DFT results

intermetallic Ni2AuCd (No. 123) / rSCAN (remark: doubtful: the average over energy may be far from the value at the Fermi level itself, and can even change the other way) / density of states N(E) averaged over approximately EF ± 0.2 eV: 0.776 states/eV per atom
MgCrF5 (magnesium chromium fluoride) (No. 14) / r²SCAN+U / shear elastic modulus: 40.5 GPa / modulus of elasticity: 97.5 GPa / Poisson's coefficient ν: 0.20 / density ρ: 3.44 g/cm^3 / bulk modulus under hydrostatic loading: 51.5 GPa / universal elastic anisotropy (AU): 1.2
Dion–Jacobson KCa2Nb3O10 (No. 11) / r²SCAN / volume: 13.8 Å³ per atom [measured: volume 13.85 Å³/atom (diffraction)]
K3Y(BO3)2 (No. 58) / r²SCAN / energy above the convex hull: 0.0 meV per atom / cohesive energy: 5.71 eV per atom / density ρ: 3.05 g/cm^3